Computed values

formula; space group; functional; result; expt.
LiVO3; C2/c; DFT-HSE06; theoretical smallest direct band-gap energy E_g,dir 4.63 eV; band gap 3.1 eV (powder, 295 K, diffuse reflectance)
Fe3Co2Ga; #12; DFT-PBEsol; volume 11.2 A^3/atom; -
MnFe2Al3; #47; DFT-r2SCAN; rigidity modulus 73 GPa; -
Eu2OI2; #72; r²SCAN+rVV10; "elastic stiffness constant C11 32.9 GPa; elastic stiffness constant C12 29.7 GPa; elastic stiffness constant C13 22.1 GPa; elastic stiffness constant C22 60.7 GPa; elastic stiffness constant C23 15.4 GPa; elastic stiffness constant C33 76.0 GPa"; -
MgIn2F4; #139; r²SCAN shifted to the HSE06 gap; "optical absorption edge at 1 μm⁻¹ (direct transitions only) 3.43 eV; theoretical blueshift of the absorption onset from the bandgap 0.05 eV; optical absorption edge at 10 μm⁻¹ (direct transitions only) 3.53 eV; direct contribution to the absorption coefficient at 589 nm 0.00 per μm; ideal solar cell efficiency for a 0.5 μm thick absorber with direct absorption only 1.5 %"; -
RbTlCeF6; #102; DFT-r2SCAN; "cerium 5d occupation number per atom 1.2; cerium 5d band centre (filled states only, valence band top at zero) -2.89 eV; cerium 4f occupation number per atom 0.8; cerium 4f band centre (filled states only, valence band top at zero) -1.96 eV; fluorine 2p occupation number per atom 5.5; fluorine 2p band centre (filled states only, valence band top at zero) -2.14 eV"; -
Pb3SrTa2O9; #164; SevenNet-l3i5 (machine-learned potential); volume 16.1 A^3/atom; -
tantalum hemicarbide; #60; DFT-r2SCAN; "one-dimensional rms displacement of Ta atoms at 298 K 0.049 Å; one-dimensional rms displacement of C atoms at 298 K 0.058 Å"; -
MgZnS2; #156; DFT-HSE06; formation enthalpy -1.19 eV atom⁻¹; -
wolframite-type ScTaO4; P2/c; DFT-r2SCAN; "ρ 6.89 g cm⁻³; energy above the convex hull of competing phases -72 meV per atom; cohesive energy E_c 7.35 eV atom⁻¹"; -
TiO2 (110) [P42/mnm] grown on hexagonal MoSe2 (0001); -; r²SCAN+rVV10; "interfacial work of separation 0.32 J/m2; shortest distance across the interface 3.10 Å; interface dipole 0.26 eV"; -
EuO; Fm-3m; DFT-PBE; volume 16.2 A^3/atom; volume 17.01 Å³/atom (diffraction)